zinc-blende TeZn was studied in r2SCAN, where its cell volume per atom equals 28.2 Å³ per atom. Experimentally, it has a volume of 28.22 Å³/atom (diffraction).

ordered Sr$_{0.5}$Ca$_{0.5}$Tl$_{3}$ (P4/mmm) was studied in r2SCAN, where its cell volume per atom equals 29.1 Å³ per atom.

Within r2SCANh, Li4WO5 (P-1) is found to have a cell volume per atom of 8.8 Å³ per atom.

Within r2SCAN+U, ZnMn3O4 (P3m1) is found to have a cell volume per atom of 12.9 Å³ per atom.

Cu$_{3}$S$_{4}$ (Fd$\bar{3}$m) was studied in r2SCAN, where its cell volume per atom equals 16.4 Å³ per atom.

Within PBE, body-centered cubic Mo is found to have a cell volume per atom of 15.9 Å³ per atom. In the lab, it shows a volume of 15.57 Å³/atom (diffraction).

Co$_{7}$O$_{8}$ (Fm$\bar{3}$m) was studied in r2SCAN+U, where its cell volume per atom equals 9.9 Å³ per atom.

Bi$_{2}$Ni$_{2}$ScY (P$\bar{4}$m2) was studied in PET-OMAD-S (machine-learned potential), where its cell volume per atom equals 20.7 Å³ per atom.